Simulation summary

GaAl<sub>3</sub>N<sub>4</sub> [P3m1], [0001] axis strained uniaxially by -1.6% | PBEsol | lowest zone-centre optic mode frequency (negative when imaginary): 132.2 cm⁻¹ | mean electronic dielectric constant ε<sub>∞</sub>: 4.813 | long-wavelength refractive index n<sub>∞</sub> averaged over polarisation directions: 2.194 | refractive index difference n<sub>e</sub> − n<sub>o</sub>: 0.038
RhIrAl<sub>2</sub> [P4/mmm] | MACE-MPA-0 (machine-learned potential) | lowest zone-centre optic mode frequency (negative when imaginary): 107.5 cm⁻¹
K<sub>3</sub>OI [Pm-3m] | PBEsol | lowest zone-centre optic mode frequency (negative when imaginary): 67.53 cm⁻¹ | Tr(κ<sub>L</sub>)/3 at room temperature: 0.729 W/(m·K) | Tr(κ<sub>L</sub>)/3 at room temperature with zero isotopic mass variance: 0.731 W/(m·K)
CdZnSe2 [P-4m2], at 6 GPa | PBEsol | lowest zone-centre optic mode frequency (negative when imaginary): 36.26 cm⁻¹ | Tr(κ<sub>L</sub>)/3 at room temperature: 3.631 W/(m·K) | κ<sub>L</sub> perpendicular to c at room temperature: 3.879 W/(m·K) | lattice thermal conductivity κ<sub>L</sub> along c at room temperature: 3.134 W/(m·K) | Tr(κ<sub>L</sub>)/3 at room temperature with zero isotopic mass variance: 3.684 W/(m·K)
Li2PtCl6 [Fm-3m] | PBEsol | lowest zone-centre optic mode frequency (negative when imaginary): -180.8 cm⁻¹ | mean electronic dielectric constant ε<sub>∞</sub>: 3.794 | long-wavelength refractive index n<sub>∞</sub> averaged over polarisation directions: 1.948 | refractive index difference n<sub>e</sub> − n<sub>o</sub>: 0.000
strontium nitride bromide (Sr<sub>2</sub>NBr) [R-3m] | PBEsol | lowest zone-centre optic mode frequency (negative when imaginary): 80.35 cm⁻¹ | mean electronic dielectric constant ε<sub>∞</sub>: 5.144 | Tr(κ<sub>L</sub>)/3 at room temperature: 3.249 W/(m·K) | κ<sub>L</sub> perpendicular to c at room temperature: 3.767 W/(m·K) | lattice thermal conductivity κ<sub>L</sub> along c at room temperature: 2.215 W/(m·K) | Tr(κ<sub>L</sub>)/3 at room temperature with zero isotopic mass variance: 3.274 W/(m·K)
rock-salt titanium nitride [Fm-3m], [110] axis strained uniaxially by -2.4% | MEAM (force field) | lowest zone-centre optic mode frequency (negative when imaginary): 526.0 cm⁻¹
Hg<sub>2</sub>SSe [P3m1] | LDA | lowest zone-centre optic mode frequency (negative when imaginary): 21.20 cm⁻¹
AlB2-type niobium diboride, -1% (11-20) biaxial strain | PBEsol | lowest zone-centre optic mode frequency (negative when imaginary): 434.8 cm⁻¹ | total EPC strength λ: 0.658 | electronic mean free path ℓ at room temperature: 8.448 nm; vs experiment: unstrained NbB2 (P6/mmm): electron–phonon coupling constant = 0.36 (polycrystal, by McMillan's formula, McMillan formula from calorimetric Tc and Debye temperature)
IrNi2Si6 [P-3m1] | PET-OMat-S (machine-learned potential) | lowest zone-centre optic mode frequency (negative when imaginary): 65.01 cm⁻¹
CaZn2As2 [P-3m1], at 2 GPa | PBEsol | lowest zone-centre optic mode frequency (negative when imaginary): 65.36 cm⁻¹ | Tr(κ<sub>L</sub>)/3 at room temperature: 5.326 W/(m·K) | κ<sub>L</sub> perpendicular to c at room temperature: 6.335 W/(m·K) | lattice thermal conductivity κ<sub>L</sub> along c at room temperature: 3.309 W/(m·K) | Tr(κ<sub>L</sub>)/3 at room temperature with zero isotopic mass variance: 5.384 W/(m·K)
ScInAlN<sub>3</sub> [P3m1] | PET-OMat-S (machine-learned potential) | lowest zone-centre optic mode frequency (negative when imaginary): 124.5 cm⁻¹
beta-brass (CuZn) [Pm-3m], -1% (111) biaxial strain | r2SCAN | lowest zone-centre optic mode frequency (negative when imaginary): 205.1 cm⁻¹ | ρ<sub>ph</sub>(300 K) in the ab plane: 3.746 micro-ohm cm | c-axis electron-phonon resistivity at room temperature: 3.815 micro-ohm cm | total EPC strength λ: 0.287 | electronic mean free path ℓ at room temperature: 19.50 nm; vs experiment: unstrained CuZn (Pm-3m): resistivity = 5 μΩ cm
wurtzite zinc oxide, [1-100] axis strained uniaxially by -0.8% | PBE | lowest zone-centre optic mode frequency (negative when imaginary): 89.66 cm⁻¹
TaTiMo2 [Fm-3m] | EAM (force field) | lowest zone-centre optic mode frequency (negative when imaginary): 151.0 cm⁻¹
tetragonal barium peroxide [I4/mmm], -2.4% (001) biaxial strain | r2SCAN | lowest zone-centre optic mode frequency (negative when imaginary): 172.0 cm⁻¹
indium monotelluride (InTe), two-dimensional structure, same cell size and shape as InSe | optB88-vdW | lowest zone-centre optic mode frequency (negative when imaginary): 31.52 cm⁻¹
cubic cesium cadmium bromide | PBEsol | lowest zone-centre optic mode frequency (negative when imaginary): 33.05 cm⁻¹
tetragonal sodium aluminum hydride | PBEsol | lowest zone-centre optic mode frequency (negative when imaginary): 123.8 cm⁻¹
cubic ReO3 [Pm-3m], at 10 GPa | PBE | lowest zone-centre optic mode frequency (negative when imaginary): 378.4 cm⁻¹
CuRu<sub>3</sub> [P-6m2] | PBEsol | lowest zone-centre optic mode frequency (negative when imaginary): 104.8 cm⁻¹ | ρ<sub>ph</sub>(300 K) in the ab plane: 8.476 micro-ohm cm | c-axis electron-phonon resistivity at room temperature: 13.29 micro-ohm cm | total EPC strength λ: 0.359 | electronic mean free path ℓ at room temperature: 7.431 nm
HfZrSiN<sub>3</sub> [I4mm] | PET-OMAD-S (machine-learned potential) | lowest zone-centre optic mode frequency (negative when imaginary): -364.7 cm⁻¹
potassium lanthanum sulfide (KLaS<sub>2</sub>) [R-3m], 4.5 GPa | PBEsol | lowest zone-centre optic mode frequency (negative when imaginary): 121.6 cm⁻¹ | Tr(κ<sub>L</sub>)/3 at room temperature: 6.761 W/(m·K) | κ<sub>L</sub> perpendicular to c at room temperature: 7.785 W/(m·K) | lattice thermal conductivity κ<sub>L</sub> along c at room temperature: 4.713 W/(m·K) | Tr(κ<sub>L</sub>)/3 at room temperature with zero isotopic mass variance: 6.804 W/(m·K)
delafossite CuGaO2 [R-3m], +1.2% biaxial strain in the (0001) plane | PBEsol | lowest zone-centre optic mode frequency (negative when imaginary): 131.5 cm⁻¹ | Tr(κ<sub>L</sub>)/3 at room temperature: 24.14 W/(m·K) | κ<sub>L</sub> perpendicular to c at room temperature: 17.78 W/(m·K)
fluorite-type AuIn<sub>2</sub>, +3% biaxial strain parallel to (111), zero out-of-plane strain | PBEsol | lowest zone-centre optic mode frequency (negative when imaginary): 99.28 cm⁻¹ | ρ<sub>ph</sub>(300 K) in the ab plane: 8.736 micro-ohm cm | c-axis electron-phonon resistivity at room temperature: 8.671 micro-ohm cm | total EPC strength λ: 0.416 | electronic mean free path ℓ at room temperature: 14.04 nm; vs experiment: unstrained AuIn2 (Fm-3m): resistivity = 6.3 μΩ cm (273 K)
CaMg<sub>2</sub>Sb<sub>2</sub> [P-3m1] | PBEsol | lowest zone-centre optic mode frequency (negative when imaginary): 77.34 cm⁻¹ | Tr(κ<sub>L</sub>)/3 at room temperature: 4.912 W/(m·K) | κ<sub>L</sub> perpendicular to c at room temperature: 4.918 W/(m·K) | lattice thermal conductivity κ<sub>L</sub> along c at room temperature: 4.899 W/(m·K) | Tr(κ<sub>L</sub>)/3 at room temperature with zero isotopic mass variance: 4.966 W/(m·K); vs experiment: thermal conductivity = 4.55 W/(m K) (polycrystal, 295 K, laser flash)
vacancy-ordered double perovskite cesium tin(IV) chloride [Fm-3m] | PBEsol | lowest zone-centre optic mode frequency (negative when imaginary): 46.23 cm⁻¹
2H-silicon carbide, -2.25% biaxial strain parallel to (10-10), zero out-of-plane strain | EDIP (force field) | lowest zone-centre optic mode frequency (negative when imaginary): 323.1 cm⁻¹
AlB2-type titanium diboride [P6/mmm], [1-100] axis strained uniaxially by -1.2% | PET-MAD-S 1.6 (machine-learned potential) | lowest zone-centre optic mode frequency (negative when imaginary): 490.5 cm⁻¹
gold(I) sulfide (Au<sub>2</sub>S) [Pn-3m] | PBEsol | lowest zone-centre optic mode frequency (negative when imaginary): 16.76 cm⁻¹
AuGa<sub>2</sub> [Fm-3m], 2.5 GPa | r2SCAN | lowest zone-centre optic mode frequency (negative when imaginary): 146.2 cm⁻¹ | total EPC strength λ: 0.533 | electronic mean free path ℓ at room temperature: 12.06 nm; vs experiment: AuGa2 (fluorite, Fm-3m) at ambient pressure: electron–phonon coupling constant = 0.442 (single crystal, by McMillan's formula, from measured Tc, assuming mu* = 0.1)
TiTaAl<sub>2</sub> [P4/mmm] | r2SCAN | lowest zone-centre optic mode frequency (negative when imaginary): 137.7 cm⁻¹ | ρ<sub>ph</sub>(300 K) in the ab plane: 13.71 micro-ohm cm | c-axis electron-phonon resistivity at room temperature: 15.96 micro-ohm cm | total EPC strength λ: 0.349 | electronic mean free path ℓ at room temperature: 8.158 nm